Simulation summary

Task: estimate the hybrid DFT (HSE06) result for Zn₃MgO₄ (space group Pmn2₁, No. 31).
Answer: calculated E_g^dir 3.19 eV, ρ 4.96 g/cm^3 and E_hull (compound itself excluded from the hull) 18 meV/atom
Measurements on Zn3MgO4 (alloy, P63mc) find a band gap of 3.83 eV (film, optical absorption).

Task: estimate the PET-MAD-S 1.6 (machine-learned potential) result for Cs6Sn2Bi5Sb (space group P1).
Answer: bulk modulus K 14 GPa

Q: What does DFT (r2SCAN) give for Pd₄RhNi (space group C2/m, No. 12)?
A: The n(Ni 3d) per atom summed over filled states is 8.6, the occupied Ni 3d band center relative to the Fermi level is -2.37 eV, the n(Rh 4d) per atom summed over filled states is 8.2, the occupied Rh 4d band center relative to the Fermi level is -2.58 eV, the n(Pd 4d) per atom summed over filled states is 9.3 and the occupied Pd 4d band center relative to the Fermi level is -2.87 eV.

Q: What does DFT (r2SCAN) give for the (0001) surface plane of Li₃BO (space group R3̄m, No. 166)?
A: The work function is 2.43 eV.